Simulation summary

* Ba2Pd6SiB (R-3m): DFT (r2SCAN) resistivity times mean free path along worst axis 39.9 ×10⁻¹⁶ Ω m²
* Rb3CaNi2F9 (P-3m1): r²SCAN+U mean Bader basin volume (Rb) 22.6 Å³, mean Bader basin volume (Ca) 11.1 Å³, mean Bader basin volume (Ni) 8.8 Å³, mean Bader basin volume (F) 13.8 Å³
* YZrAs (I4/mmm): DFT (r2SCAN) field gradient Vzz (As) 1.97 ×10²¹ V/m², field gradient's asymmetry (As) 0.00, quadrupole coupling size (As) 14.8 MHz, highest NQR line (As) 7.39 MHz
* K3NpO2F5 (I4_1/a): DFT (r2SCAN) magnetisation 0.063 T
* Sr2SeAt2 (P-3m1): r²SCAN+rVV10 electron effective mass 0.58 electron masses
* Ag2Sn2Te3(120) (P2_1/c): r²SCAN+rVV10 (remark: perhaps lowered by a distortion) surface energy 0.35 J/m²
* PbSe2 (I4/mcm), +1.5% uniaxial deformation along [100]: DFT (r2SCAN) lattice constant c 7.794 Å, density 7.391 g/cm³, mean distance to the nearest neighbour 2.646 Å, shortest distance from Se to its first shell of neighbours 2.378 Å, longest distance from Se to its first shell of neighbours 2.378 Å, mean transverse strain -0.621 %; vs lab value: unstrained PbSe2 (I4/mcm): a = 6.427, c = 7.703 Å (powder X-ray diffraction)
* Ba3ScTi2O9 (P-3m1): PBEsol+U density of states within about 0.4 eV of the Fermi level 0.546 states/eV per atom, largest spin moment on one atom 0.087 μB
* Ra2NiTe3O12 (R-3m): r²SCAN+U energy above hull 17 meV/atom, density 6.89 g/cm³, formation energy with spin-orbit coupling -1.707 eV/atom
* La3Si2O8Cl (C2/c), La vacancy migration, ion charge: 3, path: the easiest: HSE06 on a learned potential's paths migration barrier 2.69 eV
* Na6CeO5 (I4mm), at T = 300 K: DFT (r2SCAN) lattice thermal conductivity (a) 2.3 W/(m K), lattice thermal conductivity (b) 2.3 W/(m K), lattice thermal conductivity (c) 2.5 W/(m K)
* La2MgPd4Ge3 (P-4m2): DFT (r2SCAN) quadrupole coupling size (Mg) 5.14 MHz, highest NQR line (Mg) 1.54 MHz
* tetragonal CuGaSe2(110)/cubic SiGe(110) heterostructure: hybrid DFT (HSE06) (remark: not checked against measurements) valence offset (film less substrate) -0.74 eV
* B19 WIr(100): DFT (r2SCAN) surface energy 2.84 J/m²
* CaMgIn4 (Immm): DFT (r2SCAN) resistivity times mean free path along worst axis 22.4 ×10⁻¹⁶ Ω m²
* Ti4Mn3Cu (Pmmm): DFT (r2SCAN) colour CIELAB (L*) 73, colour CIELAB (a*) 2, colour CIELAB (b*) 4, colour CIELAB (C*) 4
* Mg5CdO6 (C2/m), holes: HSE06 + spin-orbit coupling Seebeck coefficient at 300 K (doping 1e+18 per cm³) 554 μV/K, Seebeck coefficient at 300 K (doping 1e+19 per cm³) 357 μV/K, Seebeck coefficient at 300 K (doping 1e+20 per cm³) 173 μV/K, Seebeck coefficient at 300 K (doping 1e+21 per cm³) 53 μV/K
* stannite Cu2CdSnS4 (I-42m): r²SCAN + spin-orbit coupling (remark: The undoped crystal's own electrons and holes change the coefficient by 10 μV/K or more up to 10¹⁸ per cm³ at 300 K, up to 10¹⁹ at 600 K and up to 10²⁰ at 900 K, and the second set's often at heavier doping and lower temperature too. Those values, of which some even have their sign reversed, hang on the gap, and on giving electrons and holes the same relaxation time. r2SCAN usually makes a gap too narrow. HSE06 gives these bands a gap of 1.07 eV) undoped Seebeck coefficient (300 K) -361 μV/K, undoped Seebeck coefficient (600 K) -162 μV/K, undoped Seebeck coefficient (900 K) -105 μV/K
* C16H6F4N4 (P2_1/c): r²SCAN+rVV10 distance to the next valence band 0.00 eV
* interface between CuAu(101) and NaCl(110) (rock salt structure): r²SCAN+rVV10 (remark: this method failed a lab check: a work of adhesion's change between two substrates) work of separation 0.50 J/m², work of adhesion (at most twice the metal's surface energy) 0.50 J/m², contact angle 130 degrees
* Sr2HfO4 (P4_2/ncm): hybrid DFT (HSE06) calculated least direct gap 5.48 eV, calculated band gap with spin-orbit coupling 5.41 eV, calculated least direct gap with spin-orbit coupling 5.45 eV
* HfTa8Pt8AuGa9(10-10) (P31m): DFT (r2SCAN) surface energy 2.55 J/m²
* Nb6NiRu (Pm-3): DFT (r2SCAN) mean Bader charge (Nb) 0.50 e, mean Bader charge (Ni) -1.21 e, mean Bader charge (Ru) -1.79 e
* PdAg2F (P4/mmm): DFT (r2SCAN) unscreened plasma energy of free electrons 4.58 eV, least unscreened plasma energy over polarisations 2.23 eV, interband onset 0.54 eV, sunlight absorbed by an opaque piece 51 %, daylight through a 10 nm film 42 %, width of hyperbolic range 0.53 eV